| Compound | Space group | System | Method | Remark | Result | experiment |
|---|---|---|---|---|---|---|
| NaBiSe2 | R-3m | - | HSE06 | - | calculated band gap 1.70 eV | - |
| CuNi$_2$TeO$_6$ | P1 | - | r²SCAN+U | - | other spins edge below the valence band top 0.21 eV; other spins edge above the conduction band bottom 0.65 eV | - |
| BaGeTeO$_{6}$ | P312 | Al$_{Ge}$ | r²SCAN with HSE06 band edges | further charges may be stable | unpaired electrons (charge 0) 1; unpaired electrons (charge -1) 0.00 | - |
| Sr$_{3}$Te$_{2}$S | I4/mmm | V$_{S}$ | r²SCAN+rVV10 with HSE06 band edges | further charges may be stable | zero phonon line (electron capture at charge +2) 1.29 eV; relaxation energy (electron capture at charge +2) 0.47 eV; mean phonon energy (electron capture at charge +2) 16 meV; lower bound on the Huang Rhys factor (electron capture at charge +2) 29.1; classical barrier to nonradiative capture (electron capture at charge +2) 0.37 eV; emission peak if radiative (electron capture at charge +2) 0.83 eV | - |
| CuMo$_2$SbO$_8$ | C2/c | - | r²SCAN | - | elastic constant (C46) 0.1 GPa | - |
| Zr2CuGe | P4/mmm | - | HSEsol | - | density of states within about 0.2 eV of the Fermi level 0.557 states/eV per atom; mean Fermi velocity 3.736 10⁵ m/s | - |
| Cu$_{26}$OTe$_{20}$ | Pm | - | r²SCAN | - | formation energy -0.07 eV/atom | - |
| SrInF5 | C2/c | - | r²SCAN+rVV10 | - | density 5.62 g/cm³; energy above competing phases -7 meV/atom; cohesive energy 4.80 eV/atom | - |
| Ca$_{2}$BiO$_{6}$As | Cmc2$_{1}$ | - | r²SCAN | - | electron density of states mass 2.0 m_e; effective density of conduction states at 300 K 7.2e+19 per cm³; distance to the next conduction band 0.65 eV; hole mass 8.6 m_e; hole density of states mass 8.5 m_e; effective density of valence states at 300 K 6.2e+20 per cm³ | - |
| Cu$_{2}$AgNi$_{2}$Pd | Cmmm | - | GGA-PBEsol | without LO-TO splitting | highest zone-center phonon 302 cm-1 | - |
| MoVAs$_{4}$ | Cm | - | r²SCAN with spin–orbit coupling | - | orbital moments (spins along [0.80 0 1], V) -0.014 μB; orbital moments (spins along [0.80 0 1], Mo) -0.006 μB; orbital moments (spins along b, V) -0.012 μB; orbital moments (spins along b, Mo) -0.008 μB | - |
| Ge$_{2}$O$_{3}$ | R$\bar{3}$ | electron transport | r²SCAN with spin–orbit coupling | - | highest power factor over relaxation time (300 K) 26 ×10¹⁰ W/(m K² s); highest power factor over relaxation time (600 K) 47 ×10¹⁰ W/(m K² s); highest power factor over relaxation time (900 K) 62 ×10¹⁰ W/(m K² s) | - |
| BiY$_{3}$O$_{3}$ | C2/m | evaluated at temperature T = 300 K | r²SCAN | - | frequency below which heat is carried in 100 nm grains (50%) 54 cm-1; frequency below which heat is carried in 100 nm grains (90%) 219 cm-1 | - |
| troilite ferrous sulfide | - | - | r²SCAN | - | calculated band gap 0.88 eV | band gap = 0.04 eV (hexagonal troilite) |
| diamond cubic Si | Fd-3m | Au on Si's site next to S on Si's site | HSE06 | at or just beyond a band edge in HSE06 | transition level above valence band (+2/+1) 0.00 eV; transition level below conduction band (+2/+1) 1.14 eV | - |
| Na6CaCl8 | Fm-3m | - | r²SCAN | - | calculated least direct gap 6.08 eV | - |
| Bi$_{2}$MoS | C2/m | - | r²SCAN+rVV10 | - | interband ε2 (0.5 eV) 22; interband ε2 (0.75 eV) 24; interband ε2 (1 eV) 15; interband ε2 (1.25 eV) 14; interband ε2 (1.5 eV) 21; interband ε2 (2 eV) 25 | - |
| HgLa$_{2}$Ge$_{2}$ | P4/mbm | - | r²SCAN | - | states at the Fermi level per eV per atom of its element (La 5d) 0.66; states at the Fermi level per eV per atom of its element (La 4f) 0.072; states at the Fermi level per eV per atom of its element (Hg 5d) 0.026; states at the Fermi level per eV per atom of its element (Ge 4s) 0.030; states at the Fermi level per eV per atom of its element (Ge 4p) 0.29 | - |
| Ga2Al2Se3S | P3m1 | at 2 GPa | HSE06@PBE | - | calculated smallest direct gap 2.294 eV | - |
| MoNbW$_{6}$Ta$_{2}$ | Amm2 | - | PET-MAD-S 1.6 (machine-learned potential) | - | bulk modulus 199 GPa | - |
| Rb2Hg3S4 | Ibam | Rb vacancy, in the growth that favours it most | r²SCAN+rVV10 with HSE06 band edges | further charges may be stable | formation energy with Fermi level at valence band top (charge 0) 1.44 eV; formation energy with Fermi level at valence band top (charge -1) 1.90 eV | - |
| Sn$_{4}$PdIr$_{3}$ | P2/m | - | r²SCAN | - | elastic constant (C11) 285 GPa; elastic constant (C12) 112 GPa; elastic constant (C13) 114 GPa; elastic constant (C22) 195 GPa; elastic constant (C23) 139 GPa; elastic constant (C33) 192 GPa | - |
| Cs$_{2}$ThS$_{4}$H$_{2}$ | P$\bar{1}$ | - | r²SCAN+rVV10 | - | hole mass (along b) 0.66 m_e; hole mass (along a) 0.85 m_e | - |
| BaTb2O4 | Pnma | at 600 K | r²SCAN | - | lattice thermal conductivity within one 100 nm grain (a) 1.7 W/(m K); lattice thermal conductivity within one 100 nm grain (b) 3.5 W/(m K); lattice thermal conductivity within one 100 nm grain (c) 1.6 W/(m K) | - |
| LaBa$_{4}$O$_{5}$ | I4 | - | r²SCAN | - | volume 20.3 Å³/atom | - |
| CuCeCsS$_{3}$ | Cmcm | evaluated at temperature T = 600 K | r²SCAN+rVV10 | - | lattice thermal conductivity within one 100 nm grain (a) 1.3 W/(m K); lattice thermal conductivity within one 100 nm grain (b) 0.45 W/(m K); lattice thermal conductivity within one 100 nm grain (c) 1.2 W/(m K) | - |
| LiN3 | C2/m | - | r²SCAN+D4 | - | isotropic shear modulus 18.5 GPa; isotropic Young's modulus 48.4 GPa; isotropic Poisson's ratio 0.306; elastic constant C11 76.8 GPa; elastic constant C12 21.5 GPa; elastic constant C13 17.2 GPa | - |
| bcc terbium metal | - | (310) surface | r²SCAN | perhaps lowered by a distortion | surface energy 0.88 J/m2 | - |
| Cu$_{3}$SiS$_{4}$ | I$\bar{4}$2m | - | r²SCAN | - | phonon-limited resistivity at 300 K along the best direction in r2SCAN 58.03 μΩ cm; ratio of the highest to the lowest resistivity by direction in r2SCAN 1.05; phonon-limited resistivity at 77 K by Ziman's formula in r2SCAN 8.71 μΩ cm; rise of the phonon-limited resistivity with temperature at 300 K 0.387 % per K; Drude lifetime of the electrons at 300 K in r2SCAN 12.2 fs; plasma energy in r2SCAN 2.61 eV | - |
| SnLa$_{4}$PTe$_{2}$ | P2/m | - | r²SCAN | - | formation energy -1.65 eV/atom | - |
| AgBiS$_{2}$O$_{8}$ | R$\bar{3}$ | - | r²SCAN | - | electron mass (in the ab plane) 0.62 m_e; electron mass (along c) 0.89 m_e | - |
| monoclinic hafnium dioxide | P2$_{1}$/c | nearest-neighbor Mg$_{Hf}$–Sr$_{Hf}$ pair | PBE0 | the host may rearrange around Mg_Hf–Sr_Hf(0); the host may rearrange around Sr_Hf(0) | binding energy (positive if they attract) (Mg_Hf(0) + Sr_Hf(0) → Mg_Hf–Sr_Hf(0)) 1.32 eV | - |